crystal, space group, case, method, calculated band gap Eg [eV], measured
H2HgNCl, Pmma, -1% uniaxial strain along [010], GW (G0W0@HSE06), 5.12, -
C15H16O4S, "P-1, no. 2", -, HSE06, 4.05, -
FeNb3Se6, P6322, -, HSE06, 0.00, -
Ta4NbV, "C2/m, no. 12", -, r2SCAN, 0.00, -
L12-ordered CoPt3, -, all spins aligned parallel, AM05, 0.00, -
Mn4Si5O15, P-1, -, HSE06, 2.47, -
Ga5Al3Se7S, "P3m1, no. 156", at 2 gigapascals, HSE06+D3, 1.59, -
Gd2Zr2O7, Fd-3m, -, HSE06, 4.56, -
Au3ZnAl2, "P4/mmm, no. 123", -, LDA, 0.00, -
HgZn2Te3, "P3m1, no. 156", -, HSE06, 1.07, -
AlB4P5, "R3m, no. 160", -, r2SCAN+SOC, 0.00, -
BaMgC2O6, "R-3, no. 148", -, HISS, 7.25, -
Pb3Fe2(PO4)4, "P2_1/c, no. 14", -, HSE06, 3.59, -
LiVO2(IO3)2, "P2_1/c, no. 14", -, r2SCAN, 3.05, -
BaSrCu2O4, "Amm2, no. 38", -, r2SCAN, 0.98, -
Bi2GeSe4, R3m, -, HSE06, 0.43, -
Cs2SrZn2Se2S2, "C2/m, no. 12", -, optB86b-vdW, 2.12, -
AgAlTe2, I-42d, -1.5% biaxial strain in the (100) plane, mBJ, 2.06, "unstrained AgAlTe2 (chalcopyrite, I-42d): band gap 2.2 eV"
LiBa2AuAs2, "P-6m2, no. 187", -, r2SCAN, 0.00, -
barium hexafluoroiridate(IV), "R-3, no. 148", -, HSE06, 2.15, -
MgBi, "C2/m, no. 12", -, r2SCAN+rVV10, 0.00, -
TaIrCuGa, "F-43m, no. 216", -, HSE06, 0.96, -
CaRu2P2, I4/mmm, -, HSE06, 0.00, -
indium monosulfide, "Pnma, no. 62", -, HSE06, 2.36, "InS (Pnnm): band gap 1.9 eV (single crystal, 300 K, optical measurements)"